Simulation summary

SevenNet-l3i5 (machine-learned potential) run on Sn2GeW3O15 (Cm) finished: volume = 12.7 Å³ per atom
Stillinger-Weber (force field) run on ordered Cd0.5Hg0.5S (P3m1) finished: volume = 25.0 Å³ per atom
PBEsol run on H5 Na5 O4 (Cc) finished: volume = 10.4 Å³ per atom
r²SCAN+rVV10 run on L21 HfNi2Sn finished: volume = 14.9 Å³ per atom; vs expt.: volume 15.19 Å³/atom (diffraction)
r²SCAN+rVV10 run on La1 Se1 Sn1 (P4/nmm) finished: volume = 28.2 Å³ per atom
r2SCAN run on ordered Zr0.5Ti0.5NbN2 (I-4m2) finished: volume = 10.8 Å³ per atom
r2SCAN run on Hf3 Sb1 (I-4) finished: volume = 22.2 Å³ per atom
PET-OMAD-S (machine-learned potential) run on alpha-titanium (P63/mmc) finished: volume = 16.7 Å³ per atom; vs expt.: volume 17.64 Å³/atom (diffraction)
rev-vdW-DF2 run on In2TaMoS4 (P-6m2) finished: volume = 21.0 Å³ per atom
r2SCAN run on Ag1 In5 Se8 (P-42m) finished: volume = 29.1 Å³ per atom; vs expt.: volume 27.86 Å³/atom (diffraction)
MACE-MPA-0 (machine-learned potential) run on Ge1 Ir1 Ru1 V1 (P4mm) finished: volume = 13.8 Å³ per atom
r²SCAN+rVV10 run on Ba3 Ga1 Sb3 (Pnma) finished: volume = 38.3 Å³ per atom